The first ionization potential is 684 kJ/mol for molybdenum (Mo), 941 kJ/mol for selenium (Se), 1037 kJ/mol for radon (Rn), 579 kJ/mol for gallium (Ga), 2081 kJ/mol for neon (Ne) and 558 kJ/mol for indium (In).